KAm(SO4)2 (P-1); r2SCAN meta-GGA; V/N 13.4 Å^3/atom
tetragonal Mo5Si3 (I4/mcm); B3LYP; V/N 14.5 Å^3/atom; vs measured: volume = 14.17 Å³/atom (diffraction)
Mn₂FeCo (P4/nmm); r2SCAN meta-GGA; V/N 12.3 Å^3/atom
ZrCoNi₂Be₂ (Cmmm); r2SCAN meta-GGA; V/N 11.3 Å^3/atom
LiPr₂(CN₂)₂F₃ (C2/c); r2SCAN meta-GGA; V/N 12.3 Å^3/atom
Na5Np3O12 (P-62m); r2SCAN meta-GGA; V/N 13.7 Å^3/atom
Al₅P₂AsSb₂ (R3m); HISS+SOC; V/N 24.1 Å^3/atom
potassium cyanide (C2/m); r2SCAN meta-GGA; V/N 21.6 Å^3/atom
Nb₃Zn₂ (I4/mmm); SOGGA; V/N 16.2 Å^3/atom
Tm10In3Bi3 (P-62m); r2SCAN meta-GGA; V/N 27.6 Å^3/atom
FrIn₃ (I-4m2); r2SCAN meta-GGA; V/N 36.5 Å^3/atom
Ba₄PtO₆ (R-3c); r2SCAN meta-GGA; V/N 17.5 Å^3/atom; vs measured: volume = 17.26 Å³/atom (diffraction)
HgZnPb2Bi4 (I-4); HSE06 hybrid DFT; V/N 38.0 Å^3/atom
CaVRu2 (P4/mmm); r2SCAN meta-GGA; V/N 16.2 Å^3/atom
VCu₃ (Pm-3m); HSE06 hybrid DFT; V/N 13.3 Å^3/atom
RbNa₂AcBr₆ (R3); r2SCAN+rVV10; V/N 34.8 Å^3/atom
Nb3VO10 (Pm); rVV10; V/N 13.9 Å^3/atom
delta-Er2S3 (P21/m); r2SCAN meta-GGA; V/N 23.1 Å^3/atom; vs measured: volume = 22.95 Å³/atom (diffraction)
SnBrI (Pnma); rVV10; V/N 34.7 Å^3/atom
Ni₃Ga (I4/mmm); PET-OMat-S (machine-learned potential); V/N 11.4 Å^3/atom
Ba₂Ag (P-3m1); r2SCAN meta-GGA; V/N 52.7 Å^3/atom
OsAl₂ (I4/mmm); revPBE+D3; V/N 13.5 Å^3/atom
Ta₄Au (Fmmm), -0.8% biaxial strain in the (001) plane; EAM (force field) (remark: doubtful: it relaxed to a cell whose proportions differ from the given one's by over 8%); V/N 18.0 Å^3/atom
Mg3BN3 (P4/mmm), -2% biaxial strain in the (001) plane; DFT (PBEsol); V/N 10.3 Å^3/atom; vs measured: unstrained Mg3BN3 (P63/mmc): volume = 12.46 Å³/atom (diffraction)
C₈H₈CuN₆O₄ (P2₁/c); r2SCAN+rVV10; V/N 9.8 Å^3/atom
TiZnGa₂ (C2/m); HSE06 hybrid DFT; V/N 15.0 Å^3/atom
PrPt (Pnma); rVV10; V/N 25.5 Å^3/atom
yttrium hypocarbide electride (R-3m); optB86b-vdW; V/N 22.5 Å^3/atom; vs measured: volume = 22.71 Å³/atom (diffraction)
ThFe₂GeC (P6₃/mmc); r2SCAN meta-GGA; V/N 16.2 Å^3/atom
AcInTe2 (P21/m); DFT (PBEsol); V/N 32.5 Å^3/atom
Lu₅ScIn₂O (I4mm); DFT (PBEsol); V/N 21.8 Å^3/atom
SrCuGa₃ (I4mm); DFT (PBEsol); V/N 19.2 Å^3/atom